K2AgLiTeSe (I2_12_12_1, no. 24) by DFT (PBEsol) → G_VRH 13.92 GPa, E_VRH 35.33 GPa, Hill-averaged Poisson ratio 0.269, v_L (polycrystal) 3.281 km s⁻¹, polycrystalline shear wave velocity 1.844 km s⁻¹
CuAlSe2(110) with a BeTe(110) overlayer by HSE06 hybrid DFT (remark: this method missed its lab check) → conduction-band offset (BeTe minus CuAlSe2) 0.69 eV
InGa4N5 (Cm), neutral N vacancy (site 4 of 5), 30-atom cell by DFT-LDA → calculated widest band gap in the vicinity of the Fermi level 1.935 eV, calculated energy gap between occupied and unoccupied states 0.000 eV [lab value: InGa4N5 (alloy, P63mc): band gap = 2.58 eV (film, 51 nm, band-edge photoluminescence peak)]
Bi2NiHfO6 (P2_1/c, no. 14) by r²SCAN+U → energy above the convex hull 67 meV/atom, crystal density 9.74 g/cm^3, E_form (SOC) -1.938 eV/atom
Ra2LuMoO6 (Immm, no. 71) by r²SCAN+U → mean Ra Bader volume 24.6 Å3, mean Lu Bader volume 11.5 Å3, mean Mo Bader volume 9.3 Å3, mean O Bader volume 13.3 Å3
La2AsSe (R-3m, no. 166) by r²SCAN+rVV10 → La-5d N(E_F) per eV per La atom 0.58, La-4f N(E_F) per eV per La atom 0.10, As-4s N(E_F) per eV per As atom 0.001, As-4p N(E_F) per eV per As atom 0.066, Se-4p N(E_F) per eV per Se atom 0.058
CuGa5O8 (F-43m, no. 216) by HSE06 hybrid DFT → calculated bandgap energy 0.3 eV
BaAu2ZnIn (I-4m2, no. 119) by r2SCAN meta-GGA → interband imaginary permittivity ε″ at 0.5 eV 47, interband imaginary permittivity ε″ at 0.75 eV 27, interband imaginary permittivity ε″ at 1 eV 25, interband imaginary permittivity ε″ at 1.25 eV 30, interband imaginary permittivity ε″ at 1.5 eV 24, interband imaginary permittivity ε″ at 2 eV 17
ordered Y2CSe0.5S0.5 (P-6m2, no. 187) by r2SCAN meta-GGA → energy above the convex hull 22 meV/atom, cohesive energy per atom 6.10 eV/atom, crystal density 5.15 g/cm^3
La2Ir3PtP4 (P-4m2, no. 115) by r2SCAN meta-GGA → magnetic moment per atom 0.0 μB per atom
ScHfPd4Ga2 (P-6m2, no. 187) by r2SCAN meta-GGA → 3d orbital population per Sc atom (occupied states) 1.6, normalized first moment of the occupied Sc 3d projected density of states about E_F -2.19 eV, 5d orbital population per Hf atom (occupied states) 2.7, normalized first moment of the occupied Hf 5d projected density of states about E_F -2.72 eV, 4d orbital population per Pd atom (occupied states) 9.2, normalized first moment of the occupied Pd 4d projected density of states about E_F -3.69 eV
Zn7S3Te3Se (Cm) by r2SCAN meta-GGA → directionally averaged hole effective mass (harmonic mean) 0.317 mₑ, excess enthalpy over a mechanical mixture of Imm2 Zn7S3Te4 and Imm2 Zn7S3Se4 4.117 meV/atom
LiHg2InSe2S2 (C2, no. 5), 1 + 1 superlattice by r2SCAN meta-GGA → heat of formation -0.7 eV/atom
LiNbO3-type ZnGeO3 (R3c), -2.4% biaxial strain in the (11-20) plane by DFT (PBEsol) → absorption edge at α = 10 μm⁻¹ 3.755 eV, reflectivity R(λ = 589 nm) 14.95 %, index of refraction at 589 nm 2.261, imaginary part of the refractive index at 589 nm 0.010, index of refraction at 193 nm 2.312, imaginary part of the refractive index at 193 nm 0.680
Sc2Ir3Zn (11-20) (P-3m1, no. 164), 13.3 Å film by optB86b-vdW → average DOS within approximately ±0.2 eV of the Fermi level 0.551 states/eV per atom
α-strontium cyanamide, Li-for-Sr substitution by DD-RSH-CAM (remark: further charges may be stable) → acceptor ionization energy (0/-) 1.70 eV, acceptor level (0/-) below E_c 4.70 eV